When CaEr$_2$S$_3$ (P$\bar{3}$m1) is calculated with TASK, the calculated band gap is 0.00 eV. We ran TASK on CaAl2Si2-type BaMg$_2$As$_2$ and found that its calculated band gap is 2.17 eV. When BaRuO$_4$ (P2$_1$/c) is calculated with HSE06, the calculated band gap is 2.50 eV. We ran HSE06 on Tl$_2$PbSnF$_6$ (P1) and found that its calculated band gap is 3.82 eV. We ran HSE06 on Au$_3$NbSe$_2$STe (Cm) and found that its calculated band gap is 1.34 eV. When MgTiN$_2$ (R$\bar{3}$m) is calculated with AM05, the calculated band gap is 0.28 eV. When TiV$_2$Se$_4$S$_2$ (P3m1) is calculated with HSE06, the calculated band gap is 0.22 eV. When MgV$_2$O$_4$(OH)$_4$ (C2) is calculated with HSE06, the calculated band gap is 4.01 eV. We ran HSE06+D3(BJ) on HfPt3S8 (P-3m1) and found that its calculated band gap is 0.44 eV. We ran HSE06 on EuNiGe (P2$_1$/c) and found that its calculated band gap is 0.00 eV. When LiSrCuO$_2$ (P2/c) is calculated with HSE06, the calculated band gap is 3.45 eV. We ran WC on the (001) surface of TiAl2 (I41/amd) (6.0 Å film) and found that its calculated band gap is 0.00 eV. When rock-salt SrO (Fm-3m) is calculated with evGW0@PBEsol, the calculated band gap is 5.19 eV. In the lab, SrO (Fm-3m) shows a band gap of 6.1 eV (rocksalt, powder, O K-edge XES and XAS). When ThCo$_2$ (I4$_1$/amd) is calculated with r2SCAN, the calculated band gap is 0.00 eV. When Ag$_5$I$_4$Cl (R3m) is calculated with HSE06, the calculated band gap is 2.21 eV. When SrSn$_2$Se$_3$ (Immm) is calculated with r2SCAN, the calculated band gap is 0.78 eV.